Calculated properties

r2SCAN meta-GGA gives CsSr2PuO5 in Immm an E_hull of 3 meV atom⁻¹, a cohesive energy Ec of 5.30 eV atom⁻¹, a ρ of 6.41 g/cm³ and a SOC-corrected formation energy of -2.915 eV atom⁻¹. r2SCAN meta-GGA predicts that NbGa₂Al in I4/mmm has a bulk elastic modulus of 136 GPa. RS-DDH gives Ag₂TeBr₆ in R3̄ a calculated E_gap of 2.98 eV. r²SCAN+rVV10 predicts that TiTaS4 in C2/m has a rigidity modulus of 33.5 GPa, a Young's modulus (Y) of 80.8 GPa, a Poisson's ratio ν of 0.21, a ρ of 5.10 g/cm³, a bulk modulus B of 35.8 GPa and a Ranganathan–Ostoja-Starzewski anisotropy index of 4.4. r2SCAN meta-GGA predicts that B2 YIr in Pm3̄m has a per-axis rms displacement of Y atoms from equilibrium at 298 K of 0.068 Å and a per-axis rms displacement of Ir atoms from equilibrium at 298 K of 0.071 Å. r2SCAN meta-GGA predicts that Cu₅ZnP in P4/mmm has a hyperbolic spectral bandwidth Δ(ħω) of 0.00 eV and a mean imaginary dielectric constant ε₂ due to interband transitions at wavelengths of 800 to 2500 nm of 27. r2SCAN meta-GGA gives ScPdZn₃ in Pm3̄m a bare Drude plasma energy of 3.08 eV, a lowest plasmon energy ħω_pl of 12.72 eV, a plasmonic figure of merit −ε′/ε″ at 633 nm of 0.91, a solar-weighted absorptance of an optically thick sample of 35 %, a T_vis of a 10 nm film of 41 % and a mean imaginary dielectric constant ε₂ due to interband transitions at wavelengths of 800 to 2500 nm of 56. r²SCAN+rVV10 gives C₁₆H₄F₁₀N₄ in P1̄ a single-crystal elastic constant C44 of 10.0 GPa, a single-crystal elastic constant C55 of 11.9 GPa, a single-crystal elastic constant C66 of 13.6 GPa, a single-crystal elastic constant C14 of 1.2 GPa, a single-crystal elastic constant C15 of -0.9 GPa and a single-crystal elastic constant C16 of -2.4 GPa. r2SCAN meta-GGA gives VGa in P4/mmm a maximum ρλ over the transport axes of 14.5 ×10⁻¹⁶ Ω m². r²SCAN + spin-orbit coupling gives Tl₂CdSnSe₄ in I4̄2m a r²SCAN bandgap including SOC of 0.73 eV. As measured, it has a band gap of 1.39 eV (optical). r2SCAN meta-GGA gives Ca₂AuIn₇ in P4̄m2 a 3d-projected local density of states at the Fermi level per eV per calcium atom of 0.16, a 5d-projected local density of states at the Fermi level per eV per gold atom of 0.057, a 5s-projected local density of states at the Fermi level per eV per indium atom of 0.047 and a 5p-projected local density of states at the Fermi level per eV per indium atom of 0.17. r2SCAN meta-GGA gives LaYV₂O₈(110) in I4̄m2 (top layer 2 O, then LaV, from the bulk band edges) a surface electron affinity χ of 4.11 eV. r2SCAN meta-GGA gives BeZn₆Se₇ in R3m an electron effective mass of 0.14 m0. r²SCAN + spin-orbit coupling predicts that Ag2BO2F in Cmcm has an intrinsic electron or hole concentration at 900 K of 1.7e+16 cm⁻³. HSE06 hybrid DFT gives the complex formed by lithium incorporated on the beryllium sublattice and a hydrogen interstitial in α-BeO a pairing energy for (Li_{Be}–Hᵢ)⁺ formed from Li_{Be}⁰ + Hᵢ⁺ (positive if bound) of 0.41 eV, a pairing energy for (Li_{Be}–Hᵢ)⁰ formed from Li_{Be}⁻ + Hᵢ⁺ (positive if bound) of 1.16 eV and a pairing energy for (Li_{Be}–Hᵢ)²⁻ formed from Li_{Be}⁻ + Hᵢ⁻ (positive if bound) of -0.44 eV. DFT (PBEsol) gives Ca₃MgAg₅La₃ in Imm2 an E_form of -0.25 eV atom⁻¹. r2SCAN meta-GGA predicts that Os₃Be₁₇ in Im3̄ has a D(EF) with spin-orbit interaction of 0.14 per eV per atom and a SOC-corrected cohesive energy of 4.68 eV atom⁻¹. r2SCAN meta-GGA gives Ba₆HfO₈ in Fm3̄m a barium electric field gradient (Vzz) of 19.2 ×10²¹ V/m², an EFG asymmetry parameter η at the Ba site of 0.66, an absolute value of the nuclear quadrupole coupling constant of barium of 109 MHz, a Ba NQR frequency ν_NQR (highest line) of 58.6 MHz and a hafnium electric field gradient (Vzz) of 0.00 ×10²¹ V/m². r2SCAN meta-GGA predicts that K2RuO3 in P63/m has an E_form of -1.42 eV atom⁻¹. r²SCAN + spin-orbit coupling predicts that n-type carriers in Ba₂ZnF₆ in I4/mmm has a peak thermoelectric power factor per relaxation time at 300 K of 3.2 ×10¹⁰ W/(m K² s), a peak thermoelectric power factor per relaxation time at 600 K of 8.6 ×10¹⁰ W/(m K² s) and a peak thermoelectric power factor per relaxation time at 900 K of 15 ×10¹⁰ W/(m K² s). r2SCAN meta-GGA predicts that Cs₂MgH₄ in I4/mmm has an E_form of -0.33 eV atom⁻¹. r2SCAN meta-GGA predicts that Mg₃MnO₄ in Cmmm (remark: doubtful) has an orientationally averaged effective hole mass (harmonic average) of 2.846 m0. r2SCAN meta-GGA predicts that CaCe2S2F4 in I4/mmm has a volume of 16.8 Å³ per atom. PET-MAD-S 1.6 (machine-learned potential) predicts that K2Li2ThO4 in C2/m (-1.5% biaxial strain in the (001) plane) has a volume of 15.7 Å³ per atom. r²SCAN+rVV10 gives Cs₄TlBi₃ in Pmm2 a volume of 50.0 Å³ per atom. r2SCAN meta-GGA gives BaSrPt2Ge6 in Amm2 a lowest zone-center optical phonon frequency (negative if imaginary) of 82.26 1/cm. r²SCAN+rVV10 gives amorphous Zr₀.₃₃Si₀.₃₁Ti₀.₁₉Hf₀.₁₇O₂ (remark: a learned potential made the glass) a phonon heat capacity Cv(100 K) in the harmonic approximation of 0.178 J/(g K), a phonon heat capacity Cv(150 K) in the harmonic approximation of 0.280 J/(g K), a phonon heat capacity Cv(200 K) in the harmonic approximation of 0.361 J/(g K), a phonon heat capacity Cv(250 K) in the harmonic approximation of 0.424 J/(g K), a phonon heat capacity Cv(300 K) in the harmonic approximation of 0.473 J/(g K) and a phonon heat capacity Cv(400 K) in the harmonic approximation of 0.539 J/(g K). r2SCAN meta-GGA predicts that BiInO3 in Pcca has a bismuth electric field gradient (Vzz) of -34.6 ×10²¹ V/m², an EFG asymmetry parameter η at the Bi site of 0.32, an absolute value of the nuclear quadrupole coupling constant of bismuth of 353 MHz, a Bi NQR frequency ν_NQR (highest line) of 58.3 MHz, an indium electric field gradient (Vzz) of -4.98 ×10²¹ V/m² and an EFG asymmetry parameter η at the In site of 0.34. r²SCAN+rVV10 predicts that K₂IBr in R3̄m has a mh* (ab plane) of 1.9 m0 and a mh* (∥ c) of 22 m0. r²SCAN shifted to the HSE06 gap gives RbBa2RuO5 in Immm a refractive index for 589 nm light polarised parallel to the a-axis of 2.56, a refractive index nb at 589 nm of 2.23 and an index of refraction along c at a wavelength of 589 nm of 2.35. r2SCAN meta-GGA gives Sr3Al2O6 in I4/mmm an electronic dielectric permittivity εel (r2SCAN meta-GGA) of 3.40. DFT (PBEsol) gives the (010) surface of K2SrCd2O4 in C2/m (3.7 Å film) a surface electron affinity χ of 1.67 eV.